When C54 titanium disilicide (at p = 6 GPa) is calculated with r²SCAN, the volume is 13 Å³/atom. In the lab, TiSi2 (Fddd) at ambient pressure shows a volume of 14.14 Å³/atom (diffraction).

When cubic perovskite caesium calcium bromide is calculated with r2SCAN+rVV10, the volume is 36 Å³/atom.

We ran r²SCAN on TlP2ON3 (space group Ima2) and found that its volume is 14 Å³/atom.

We ran rVV10 on Al3Cu2 (space group P-3m1) (-2% (0001) biaxial strain) and found that its volume is 15 Å³/atom.